{"compound": "spinel MgIn2O4", "method": "DFT (r2SCAN)", "change of the mean refractive index with pressure [10⁻³ per GPa]": -2.36, "largest stress-optic coefficient [per TPa]": 3.5, "largest acousto-optic figure of merit for longitudinal sound [10⁻¹⁵ s³/kg]": 1.19, "largest Brillouin figure n⁷p²/ρv [10⁻⁹ m² s/kg]": 23.0}
{"compound": "C2N2SBr2", "space_group": "P21/m", "method": "DFT (r2SCAN)", "formation energy [eV/atom]": 0.26}
{"compound": "K2Nb2MoO9", "space_group": "Cm", "method": "DFT (r2SCAN)", "formation energy [eV/atom]": -2.57}
{"compound": "K2AgBi", "space_group": "Cmcm", "method": "hybrid DFT (HSE06)", "volume [Å³/atom]": 36.6, "lab value": "K2AgBi (C2221): volume = 35.01 Å³/atom (diffraction)"}
{"compound": "TiSiC2", "space_group": "P-4m2", "method": "DFT (PBEsol)", "calculated smallest direct gap [eV]": 0.217}
{"compound": "cubic BAs", "space_group": "F-43m", "system": "(111) biaxial strain, ε = -0.8%", "method": "PBEsol on HSE06 bands+SOC", "electron mobility at 300 K (mean over directions) [cm²/(V s)]": 1332, "electron mobility at 300 K (in the strained plane, on average) [cm²/(V s)]": 1289, "electron mobility at 300 K (normal to the strained plane) [cm²/(V s)]": 1419, "hole mobility at 300 K (mean over directions) [cm²/(V s)]": 2912, "hole mobility at 300 K (in the strained plane, on average) [cm²/(V s)]": 3666, "hole mobility at 300 K (normal to the strained plane) [cm²/(V s)]": 1406}
{"compound": "Mn2Ir4ZnGa", "space_group": "P4/mmm", "method": "DFT (r2SCAN)", "formation energy [eV/atom]": -0.41}
{"compound": "TiRhAs", "space_group": "Pnma", "method": "DFT (r2SCAN)", "formation energy [eV/atom]": -0.96}
{"compound": "Tl2TeO3", "space_group": "Pmn21", "method": "DFT (r2SCAN)", "density [g/cm³]": 7.47, "energy above competing phases [meV/atom]": 90, "cohesive energy [eV/atom]": 3.40}
{"compound": "Na2NiO2", "space_group": "Cmc21", "system": "non-spin-polarized", "method": "r²SCAN+rVV10", "volume [Å³/atom]": 11.5, "lab value": "Na2NiO2 (Cmc21): volume = 11.84 Å³/atom (diffraction)"}
{"compound": "Sr2BN2H", "space_group": "R-3m", "method": "DFT (r2SCAN)", "magnetic moment [μB/atom]": 0.00}
{"compound": "LiMgPO4", "space_group": "Pnma", "system": "temperature: 300", "method": "Boltzmann equation in r²SCAN", "mean lattice thermal conductivity at 300 K by the Boltzmann equation in r2SCAN [W/(m K)]": 5.30, "lattice thermal conductivity in r2SCAN at 300 K in the worst direction [W/(m K)]": 4.16, "ratio of the lattice thermal conductivity in r2SCAN at 300 K in the best direction to that in the worst": 1.5, "mean width of the phonons, as a share of their frequency, in r2SCAN at 300 K [%]": 3.7, "share of the lattice thermal conductivity that is tunnelling between modes at 300 K by the Boltzmann equation in r2SCAN [%]": 11, "lab value": "thermal conductivity = 7.1 W/(m K) (ceramic, tape sintered at 950 C)"}
{"compound": "zinc-blende ZnSe", "space_group": "F-43m", "system": "at 1 GPa", "method": "DFT (PBEsol)", "volume [Å³/atom]": 22.0, "lab value": "ZnSe (F-43m) at ambient pressure: volume = 22.55 Å³/atom (diffraction)"}
{"compound": "ordered AlP0.5As0.5", "space_group": "R3m", "system": "(0001) biaxial strain, ε = +1.2%", "method": "DFT-LDA", "energy relative to the unstrained cell [meV/atom]": 3.328, "mean in-plane stress, positive in tension [GPa]": 2.075}
{"compound": "Na2CoO3", "space_group": "Cmc21", "method": "hybrid DFT (HSE06)", "formation energy [eV/atom]": -1.32}
{"compound": "double perovskite Ca3TeO6", "system": "ion: Mn2+", "method": "a hybrid's calculation of manganese's light (HSE06 ΔSCF on r²SCAN+U's structure, scaled to measurement)", "energy of Mn²⁺'s emission [eV]": 2.13}
{"compound": "MgCd3S2Te2", "space_group": "R3m", "system": "(11-20) surface, 10.8 Å film", "method": "DFT (r2SCAN)", "surface ionization energy [eV]": 5.67}
{"compound": "Sr2TaNbO6", "space_group": "P4/mcc", "method": "DFT (r2SCAN)", "remark": "the magnetic order is undecided", "magnetic moment [μB/atom]": 0.01}
{"compound": "NaLiNb2O6", "space_group": "R3", "method": "GW (G0W0 from PBE)", "calculated band gap [eV]": 5.91}
{"compound": "CaAl2C2", "space_group": "P-3m1", "method": "SevenNet-l3i5 (machine-learned potential)", "bulk modulus [GPa]": 119}
{"compound": "FeCoBeSi", "space_group": "P4/nmm", "method": "DFT (PBE)", "volume [Å³/atom]": 9.7}
{"compound": "PbZrO3", "space_group": "Amm2", "system": "+1.6% biaxial strain in the (001) plane", "method": "LAK", "calculated smallest direct gap [eV]": 3.428}
{"compound": "AgCuIBr", "space_group": "R3m", "method": "r²SCAN+rVV10", "formation energy [eV/atom]": -0.30}
{"compound": "La4Nb3O12(AsO4)", "space_group": "P-4", "method": "DFT (r2SCAN)", "density [g/cm³]": 5.76, "energy above competing phases [meV/atom]": 5, "cohesive energy [eV/atom]": 6.69}
{"compound": "CsMnCl4", "space_group": "P4/mmm", "method": "r²SCAN+U+rVV10", "formation energy [eV/atom]": -1.59}
{"compound": "Tm2SeS2", "space_group": "P1", "method": "DFT (r2SCAN)", "density [g/cm³]": 6.13, "energy above competing phases [meV/atom]": 28}
{"compound": "HgBr", "space_group": "P-3m1", "method": "r²SCAN+rVV10", "volume [Å³/atom]": 30.6, "lab value": "HgBr (I4/mmm): volume = 30.00 Å³/atom (diffraction)"}
{"compound": "CsCl-type AuZn", "system": "at a pressure of 10 GPa", "method": "DFT (r2SCAN)", "calculated band gap [eV]": 0.00, "lab value": "AuZn (CsCl type, Pm-3m) at ambient pressure: band gap = 0 eV (a metal, no gap)"}
{"compound": "rock-salt RbCl", "space_group": "Fm-3m", "method": "RPBE", "static dielectric constant": 6.8, "lab value": "static permittivity = 4.94 (NaCl structure, 302 K, at 1 MHz)"}
{"compound": "Li3Al2", "space_group": "R-3m", "method": "DFT (PBEsol)", "volume [Å³/atom]": 15.9}
{"compound": "Ni3Cu3Sn2", "space_group": "P-6m2", "method": "AM05", "volume [Å³/atom]": 13.0}
{"compound": "LaBeCl5", "space_group": "P-1", "method": "r²SCAN+rVV10", "formation energy [eV/atom]": -2.31}